Simulation summary

crystal  symmetry  theory  remark  result  expt.
Y2GaSi  P21/m  r2SCAN+rVV10  the magnetic order is undecided  magnetic moment 0.00 μB/atom  -
NiS  Fm-3m  hybrid DFT (HSE06)  -  average volume per atom 12.9 Å³ per atom  NiS (R3m): volume 13.96 Å³/atom (diffraction)